DFT results

r²SCAN gives rhombohedral Ta$_{2}$Mn$_{3}$Ni [R-3m] a shortest Mn–Ni bond length of 2.44 Å and a shortest Ta–Mn bond length of 2.87 Å. Experiment gives BiCu3S3 (P212121) an optical gap of 1.4 eV (direct forbidden Tauc fit, optical absorption). Experiment gives BiCu3S3 (P212121) a smallest direct gap of 1.18 eV (film, 80 K, optical absorption onset). HSE predicts that orthorhombic BiCu$_{3}$S$_{3}$ [P2$_{1}$2$_{1}$2$_{1}$] has a theoretical direct gap E$_{g}$^dir of 1.86 eV, a theoretical electronic band gap E$_{g}$ with SOC included of 1.29 eV and a theoretical E$_{g}$^dir (with SOC) of 1.41 eV. r²SCAN+rVV10 gives LiAuBr2 [R-3m] an electron DOS effective mass of 0.70 mₑ, a conduction band effective density of states N$_{c}$ at room temperature of 1.5e+19 cm⁻³, an energy distance from the lowest conduction band to the next of 3.35 eV, an effective mass of a hole (m*$_{h}$) of 1.5 mₑ, an effective hole mass for density of states calculations of 5.4 mₑ and an effective DOS N$_{v}$ (T = 300 K) of 3.2e+20 cm⁻³. r²SCAN+rVV10 shifted to the HSE06 gap gives triclinic KBrCl$_{3}$ [P1] a direct optical absorption onset E$_{onset}$ at 1 μm⁻¹ of 3.78 eV, a theoretical blueshift of the absorption onset from the bandgap of 0.18 eV, a direct optical absorption onset E$_{onset}$ at 10 μm⁻¹ of 3.88 eV, a linear absorption coefficient (direct transitions, 589 nm) of 0.00 per μm and a maximum theoretical PV efficiency for a 0.5-micrometer-thick absorber (direct absorption only) of 0.4 %. HSE gives monoclinic K$_{3}$NpSn$_{2}$Te$_{6}$ [C2/m] a theoretical band gap E$_{g}$ of 0.00 eV. r²SCAN predicts that monoclinic ScO$_{2}$ [C2/m] has a ΔH$_{f}$ of -3.15 eV/atom. HSE gives triclinic TaV$_{2}$O$_{6}$ [P1] (remark: without scattering by spins) a κ$_{L}$ along a at room temperature (HSE06, BTE) of 10.91 W m-1 K-1, a HSE06 phonon thermal conductivity in the b direction at room temperature from Boltzmann transport theory of 9.15 W m-1 K-1, a component of the lattice thermal conductivity tensor along c at room temperature (DFT-HSE06, BTE) of 11.02 W m-1 K-1, an orientation-averaged phonon thermal conductivity at room temperature excluding phonon-isotope scattering (BTE with the HSE06 hybrid functional) of 10.21 W m-1 K-1 and a κ$_{L}$ along the highest-κ$_{L}$ direction (BTE, HSE06, 300 K) of 11.37 W m-1 K-1. MACE-MPA-0 (machine-learned potential) predicts that monoclinic TiRhCu [C2/c] (+3% biaxial strain parallel to (010)) has a V/N of 14.7 Å³ per atom. SG4 gives orthorhombic Ta$_{5}$Ru [Cmmm] a ΔH$_{f}$ of -0.17 eV/atom. r²SCAN+rVV10 gives rhombohedral Rb$_{3}$CuSe$_{2}$ [R-3c] a hull distance of 0.0 meV/atom, an E$_{coh}$ per atom of 3.04 eV/atom and a density ρ of 3.56 g/cm3. r²SCAN predicts that tetragonal Ta$_{4}$Rh$_{5}$Zn [P4/mmm] has a plasma frequency ω$_{p}$ of 6.14 eV, a root-mean-square Fermi velocity of 5.49 ×10⁵ m/s, a ρλ of 7.61 ×10⁻¹⁶ Ω m², a lowest plasma frequency ω$_{p}$ of 5.28 eV, a maximum Drude plasma frequency of 6.53 eV and an electrical resistivity times electron mean free path (ρ·λ) for transport along the best axis of 6.59 ×10⁻¹⁶ Ω m². r²SCAN+U gives cubic Na$_{3}$V$_{5}$O$_{12}$ [Ia-3d] a V/N of 11.8 Å³ per atom.